[r²SCAN+U] TlBi2NiO6 [R3, no. 146]: E_hull = 97 meV/atom, crystallographic density Dx = 9.29 g/cm³, SOC-corrected formation energy = -0.973 eV/atom
[r²SCAN+rVV10] Na3CdSbSe4 [P21/c]: energy separation between the two highest valence bands = 0.00 eV
[DFT-r2SCAN] Ca2BiSbO6 [R3, no. 146], 300 K: a-axis phonon thermal conductivity κph = 3.7 W/(m K), lattice thermal conductivity κl in the b direction = 3.7 W/(m K), κph ∥ c = 3.1 W/(m K)
[r²SCAN+rVV10] C4H10N10O8P2Zn3 [C2/c]: average Bader volume of Zn = 10.9 Å³, average Bader volume of C = 4.8 Å³, average Bader volume of P = 2.8 Å³, average Bader volume of O = 16.3 Å³, average Bader volume of N = 14.1 Å³, average Bader volume of H = 2.7 Å³
[DFT-r2SCAN] Na2Fe2OSe2 [I4/mmm, no. 139]: largest sphere-integrated spin magnetic moment = 3.22 μB, energy of the most stable non-altermagnetic spin configuration with respect to the most stable altermagnetic one = -51 meV per magnetic atom [lab value: ordered moment = 3 μB (powder, for Fe, 57Fe Mössbauer hyperfine field extrapolated to 0 K)]
[r²SCAN with HSE06 band edges] germanium nitride (Ge3N4) [P31c, no. 159], interstitial germanium (Ge_i), reservoirs: phases into which the host would decompose: E_form at the VBM (q = +2) = -1.62 eV, E_form at the VBM (q = 0) = 4.25 eV, E_form at the VBM (q = -1) = 7.90 eV
[r²SCAN+rVV10] Ta3Ge [P4_2/n, no. 86]: modulus of elasticity in shear = 85 GPa, Young's modulus (Y) = 226 GPa
[DFT-r2SCAN] B8 barium oxide: ab-plane effective electron mass = 0.63 mₑ, c-axis electron effective mass = 0.50 mₑ [lab value: BaO (phase not stated): electron mass = 0.59 m_e (600 K, Hall mobility), electron mass = 0.86 m_e (500 to 700 K, polaron, Hall mobility)]
[DFT-r2SCAN] ScPt2Si2 [P4/nmm, no. 129]: lightness (L*) = 74, CIELAB a* = 1, CIELAB yellow-blue coordinate b* = 0.00, CIELAB chroma C* = 1
[DFT-r2SCAN] La6ON5 [C2/m, no. 12]: elastic modulus c46 = 1.8 GPa
[optB86b-vdW] HfGaZn [Imma, no. 74]: volume per atom = 16 Å^3/atom
[r²SCAN+SOC] C6H11Cl2N3O10 [P-1]: valence-band spin splitting = 0.00 meV, linear spin-splitting coefficient for holes = 0.00 eV Å, conduction-band spin splitting = 0.00 meV, conduction-band spin-splitting coefficient α = 0.00 eV Å